PET-OMAD-S (machine-learned potential) run on RbK3Br4 in Pm-3m finished: isotropic aggregate V_S = 1.599 km s⁻¹, Debye temperature derived from elastic moduli = 159.8 K
DFT (PBEsol) run on RhCu2 in I4/mmm, (001) surface, 10.9 Å film finished: density of states within about 0.2 eV of the Fermi energy = 1.075 states/eV per atom
HSE (25% exact exchange, 33% in cubic BN) defect energies in mass action run on BAs with a BP content of 15% and beryllium doping of 10^18.82 cm⁻³, for a growth temperature of 900 °C and an anion share of 0.33 finished: log₁₀(p/cm⁻³) = 18.82, common logarithm of the solubility per cubic centimeter = 18.96, dopant chemical potential relative to saturation = -0.0635 eV
rev-vdW-DF2 run on monoclinic TaTeSe in Cm, No. 8 finished: cell volume per atom = 24.5 Å3/atom
SCAN run on V2O5 in P21/c finished: calculated lowest direct band-gap energy E_dir = 1.941 eV [lab value: V2O5 (Pmmn): smallest direct gap 2.3 eV (powder, diffuse reflectance)]
DFT (r2SCAN) run on Zr2TaSbN4 in P-6m2 finished: frequency of the lowest Γ-point optical mode (negative values denote imaginary frequencies) = -78.22 cm^-1
DFT (r2SCAN) run on trigonal Bi2SrO6 in P-31m, No. 162 finished: calculated lowest direct band-gap energy E_dir = 2.015 eV
DFT (PBEsol) run on monoclinic NbTaO5 in C2/m, No. 12, at 2 GPa finished: calculated band-gap energy = 1.83 eV
GW (G0W0@PBE) run on zinc-blende GaP in F-43m, at 2 GPa finished: calculated lowest direct band-gap energy E_dir = 2.875 eV [lab value: GaP (F-43m) at ambient pressure: smallest direct gap 2.78 eV (E0 end point of the alloy series)]
SevenNet-0 (machine-learned potential) run on rhombohedral RbO3Cl in R3m, No. 160 finished: Hill shear modulus = 7.48 GPa, VRH-averaged elastic modulus E = 19.37 GPa, c11 = 36.94 GPa, c12 = 15.71 GPa, c13 = 11.71 GPa, c33 = 13.31 GPa
vdW-DF3-opt2 run on PdSeS in Pca21 finished: cell volume per atom = 20.2 Å3/atom
DFT (r2SCAN) run on orthorhombic TaRbS3 in Cmc2_1, No. 36 finished: cell volume per atom = 29.3 Å3/atom
DFT (PBE) run on rhombohedral KNbO3 in R3m finished: calculated band-gap energy = 2.46 eV
DFT (r2SCAN) run on tetragonal IrTa in I4_1/amd, No. 141 finished: √⟨v_F²⟩ = 5.56 10⁵ m/s
WC run on tetragonal Cd3V in I4/mmm, No. 139 finished: density of states within about 0.2 eV of the Fermi energy = 0.794 states/eV per atom, avg. Fermi velocity v_F = 3.386 10⁵ m/s, spin polarisation near the Fermi level = 33.42 %, highest spin magnetic moment among all atomic sites = 2.526 μB
DFT (PBEsol) run on 3R-CuScO2 (remark: doubtful) finished: hole effective mass m_h* harmonically averaged over directions = 0.900 mₑ